Computed values

According to r2SCAN+rVV10, from the Fermi surface, Sr₄In₂N in No. 141 has a mean plasma frequency of 2.06 eV.

Experimentally, MoN (phase not stated) has a formation enthalpy of -17 kcal/mol. At the the RPA on formation and cohesion (on PBEsol's orbitals) level, MoN in No. 194 shows a cohesive energy by the RPA of 6.00 eV per atom and a formation energy by the RPA of -0.38 eV per atom.

At the DFT (PBE) level, ordered Sn₀.₅Si₀.₅O₂ in No. 113 shows a volume of 10.2 Å³ per atom.

According to r2SCAN meta-GGA, SrPd2As2 in I4/mmm has an energy of formation of -0.84 eV per atom.

At the r2SCAN meta-GGA level, MgB2C2 in I4/mcm shows a static permittivity of 30.3.

In the lab, ZnTe (zincblende, F-43m) shows a surface electron affinity of 3.53 eV (300 K). At the r2SCAN meta-GGA level, a (112̄0)-oriented surface of wurtzite ZnTe in No. 186 (film thickness 8.6 Å) shows a surface electron affinity of 2.97 eV.

According to revPBE, a (112̄0)-oriented surface of Ta₂BP in No. 166 (film thickness 8.3 Å) has a density of states within about 0.2 eV of the Fermi level of 0.536 states/eV per atom.

Measurements on Sb2S3 (Pnma) find a band gap of 1.72 eV (orthorhombic, 298 K, direct). At the HSE06 hybrid DFT level, stibnite Sb₂S₃ shows a theoretical band gap of 1.83 eV.

At the PET-OMat-S+D3(BJ) (machine-learned potential) level, a freestanding sheet of Bi₂InSbTe₆ in No. 6 (2L) shows a cleavage energy of 0.44 J/m².

When unstrained Ge (Fd-3m) is measured, the volume is 22.64 Å³/atom (298 K, diffraction). According to MACE-MPA-0 (machine-learned potential), Ge-I (-0.75% (001) biaxial strain) has a volume of 23.2 Å³ per atom.

At the DD-r2SCANH with spin-orbit coupling level, Rb2LuIO6 in Fm-3m shows a theoretical band gap of 5.07 eV.

Measurements on HgSe (sphalerite, F-43m) find a formation enthalpy of -58.6 kJ/mol, or -0.304 eV/atom. At the r2SCAN meta-GGA level, cinnabar-type HgSe in No. 152 shows an energy of formation of -0.26 eV per atom.

According to r2SCAN meta-GGA, KMn₃CuP₃ in No. 129 has a density of 4.02 g/cm³, a cohesive energy of 3.63 eV/atom and a states at Fermi level of 0.34 per eV per atom.

At the r2SCAN meta-GGA level, Be₂GeSe₄ in No. 82 shows a net moment of 0.00 μB per atom.

At the r2SCAN+U level, KVTcO₅ in No. 11 shows an energy of formation of -2.12 eV per atom.

Experimentally, unstrained SrS (NaCl structure, Fm-3m) has a smallest direct gap of 4.83 eV (2 K, at X). At the GLLB-SC level, rock-salt SrS in No. 225 (applied [001]–[110] shear of +4.5%) shows a theoretical smallest direct gap of 5.127 eV.